PbSnTe2 (R3m) by r2SCAN + SOC (remark: The undoped crystal's own electrons and holes change the coefficient by 10 μV/K or more up to 10¹⁹ per cm³ at 300 K, up to 10²⁰ at 600 K and up to 10²⁰ at 900 K, and the second set's often at heavier doping and lower temperature too. Those values, of which some even have their sign reversed, hang on the gap, and on giving electrons and holes the same relaxation time. r2SCAN usually makes a gap too narrow. HSE06 gives these bands a gap of 0.16 eV) -> intrinsic Seebeck coefficient along the a axis at room temperature 39 μV K⁻¹, intrinsic Seebeck coefficient along the a axis at 600 K 13 μV K⁻¹, undoped c-axis Seebeck coefficient at room temperature -139 μV K⁻¹, undoped c-axis Seebeck coefficient at 600 K -120 μV K⁻¹, undoped c-axis Seebeck coefficient at 900 K -105 μV K⁻¹
Ba2Ag4Zn3Sn (P-4m2) by r²SCAN -> R at λ = 450 nm 70 %, R at λ = 550 nm 73 %, R at λ = 633 nm 71 %, R at λ = 650 nm 73 %
Hf2FeP2 (P63/mmc) by r2SCAN + SOC -> orbital moment of Hf for c-axis magnetisation -0.001 Bohr magnetons, orbital moment of Fe for c-axis magnetisation 0.066 Bohr magnetons, orbital moment μL of Hf for spins parallel to the a axis 0.002 Bohr magnetons, orbital moment μL of Fe for spins parallel to the a axis 0.072 Bohr magnetons
Ag2CuSn2 (C2/m) by PET-OMat-S (machine-learned potential) -> volume 20.2 A^3/atom
Al5BiAs2Se3 (Pmm2) by HSE -> D_calc 4.278 g/cc, average nearest-neighbor distance 2.429 angstrom, a-axis lattice constant 4.039 angstrom, b-axis length 12.02 angstrom, unit cell dimension c 5.843 angstrom, average distance from As to its 4 nearest neighbors 2.474 angstrom
mercury chromite (HgCr2O4) (I41/amd), -3% biaxial strain in the (100) plane by r²SCAN -> largest local magnetic moment (spin contribution) 2.410 Bohr magnetons, mean in-plane stress σ∥ (positive = tensile) -7.316 GPa [experiment: HgCr2O4 (Fd-3m): ordered moment = 1.74 μB (for Cr, assuming a single magnetic phase, at a low temperature, by neutron diffraction, on a polycrystal)]
C10H10N2NaO4ReS2 (P-1) by HSE -> computed direct band gap 3.70 eV, computed Eg^SOC 3.58 eV, computed spin-orbit-corrected direct band-gap energy 3.61 eV
Rb2CaMgSb2 (P-4m2) by optB88-vdW -> lowest optical phonon frequency at Γ (imaginary shown as negative) 55.69 cm-1
BaPd2Pt (R-3m) by r²SCAN -> volume 20.4 A^3/atom
Sc4CoPt2Zn (R-3m) by r²SCAN -> shear modulus of elasticity 52.0 GPa, elastic modulus 137 GPa, ν 0.31, D_calc 8.29 g/cc, bulk modulus B 122 GPa, Ranganathan–Ostoja-Starzewski anisotropy index 0.18
La3RhAl3Sn2 (P-62m), (10-10) surface plane, 12.9 Å film by r²SCAN -> vacuum work function 2.99 eV
Pb2VOF6 (C2/c) by r2SCAN+U -> C46 -1.1 GPa
LiSb3O4Cl2 (Amm2) by r²SCAN -> D_calc 5.09 g/cc, E_hull (compound itself excluded from the hull) 26 meV per atom, cohesive energy per atom 3.81 eV atom⁻¹
platinum silicide (PtSi) (Cmcm) by r²SCAN -> ⟨v_F²⟩^(1/2) 0.67 ×10⁶ m/s, logarithmic moment ωln of the Eliashberg function 14 meV, Allen–Dynes root-mean-square phonon frequency ω2 24 meV, λ⟨ω²⟩ 270 meV², median phonon energy weighted by α²F(ω)/ω 12 meV, maximum phonon energy 54 meV
Li2MgCoF6 (R3) by PBEsol+DMFT -> highest long-lived on-site d-electron moment in the paramagnetic (PM) phase 2.929 Bohr magnetons, maximum short-time (τ = 0) d-shell moment 2.940 Bohr magnetons
Mg5In4 (I4/mmm) by r²SCAN -> hyperbolic spectral bandwidth Δ(ħω) 0.00 eV, average interband dielectric loss factor ε″ over the 800–2500 nm band 67